With PBEsol, we obtain for Ti₂CN (space group R3m, rhombohedral) a phonon-limited resistivity at 300 K of 17 μΩ cm. Calculations on Na₃CrF₆ (space group Fm-3m, cubic) with r2SCAN+U yield a formation energy of -3.0 eV per atom. Calculations on KYTe₂ (space group R-3m, rhombohedral) with PBEsol yield a formation energy of -1.4 eV per atom. Calculations on Hf₂O₃(SeO₃) (space group P2₁/c, monoclinic) with HSE06 yield a magnetic moment of 0.0 μB per atom. With r²SCAN, we obtain for LaRe₄Ge₂ (space group P4₂/mnm, tetragonal) a computed band gap of 0.0 eV. With r²SCAN, we obtain for TbPd2Ge2 (space group I4/mmm) a density of 9.44 g/cm³, an energy above competing phases of -27 meV/atom and a states at Fermi level of 0.47 per eV per atom. With r2SCAN+rVV10, we obtain for Hg3Te2I2 (space group Pmma) a volume of 34 Å³ per atom. Experimentally, Hg3Te2I2 (C2/c) has a volume of 34.77 Å³/atom (diffraction). With r²SCAN, we obtain for Fe₃B₂ (space group Cmmm, orthorhombic) a formation energy of -0.2 eV per atom. With r2SCAN+rVV10, we obtain for Ag₂ZnI₄ (space group Pmn2₁, orthorhombic) a volume of 35 Å³ per atom. Calculations on ZrNb₂C (space group P6₃/mmc, hexagonal) with PET-OMat-S (machine-learned potential) yield a volume of 17 Å³ per atom. With r2SCAN+rVV10, we obtain for Cs₂BeMn₂Te₄ (space group Ibam, orthorhombic) a volume of 33 Å³ per atom. Calculations on α-NaFeO2-type SrHfN2 (space group R-3m) (compare: structure) with PBEsol yield a volume in PBEsol of 13.98 Å³ per atom and a formation energy in PBEsol of -1.494 eV per atom. With r²SCAN, we obtain for CaMg₂In₂N₄ (space group P-3m1, trigonal) a magnetic moment of 0.0 μB per atom. With r²SCAN, we obtain for Hf₂MnIr (space group P4/mmm, tetragonal) a density of 15.20 g/cm³, a cohesive energy of 6.35 eV/atom and a states at Fermi level of 0.28 per eV per atom. With isotropic Eliashberg theory in PBEsol, we obtain for rhombohedral MoB₂ a superconducting temperature by isotropic Eliashberg theory of 0.4 K. With r²SCAN, we obtain for KNaSiF6 (space group F-43m) a density of 2.73 g/cm³, an energy above competing phases of 15 meV/atom and a cohesive energy of 4.69 eV/atom. Calculations on LiPb₂O₆I (space group Fm-3m, cubic) (-3% (111) biaxial strain) with HSE06@PBE yield a computed band gap of 4.0 eV. Calculations on Ba₄Al₂TaNbO₁₂ (space group I4/mmm, tetragonal) with HSE06@PBE yield a computed band gap of 2.6 eV. With LDA, we obtain for AuPd₂In (space group P-3m1, trigonal) (remark: doubtful) a density of states within about 0.2 eV of the Fermi level of 0.418 states/eV per atom and a mean Fermi velocity of 6.706 10⁵ m/s. Calculations on zincblende SiGe (space group F-43m, cubic) (-0.5% (001) biaxial strain) with GFN1-xTB (tight binding) yield a hole mass (harmonic mean over directions) of 0.211 m_e, an energy relative to the unstrained cell of 0.421 meV/atom and a mean in-plane stress, positive in tension of -0.583 GPa. Calculations on AcVO₄ (space group I4₁/a, tetragonal) with r²SCAN yield a formation energy of -3.3 eV per atom. Calculations on LuYAg₂Se₄ (space group R-3m, rhombohedral) with HSE06 yield a computed least direct gap of 2.77 eV. With HSE06, we obtain for SrBeGeO₄ (space group P6₃, hexagonal) a computed least direct gap of 5.73 eV, a density of 4.29 g/cm³ and an energy above competing phases of 39 meV/atom. With r²SCAN, we obtain for HfV2 (space group I41/amd) (no spin) a density of 9.59 g/cm³, a cohesive energy of 5.17 eV/atom and a states at Fermi level of 2.236 per eV per atom. Experimentally, HfV2 (Laves C15, Fd-3m) has a density of 9.3 g/cm³.